Simulation summary

Ba<sub>3</sub>AsOCl [P2<sub>1</sub>/m, No. 11] by r2SCAN+rVV10 -> effective mass of electrons 0.70 m₀
15R-ZnS [R3m, No. 160] by PET-MAD-S 1.6 (machine-learned potential) -> cell volume per atom 19.6 A^3/atom [expt.: volume 19.85 Å³/atom (15-layer polytype, diffraction)]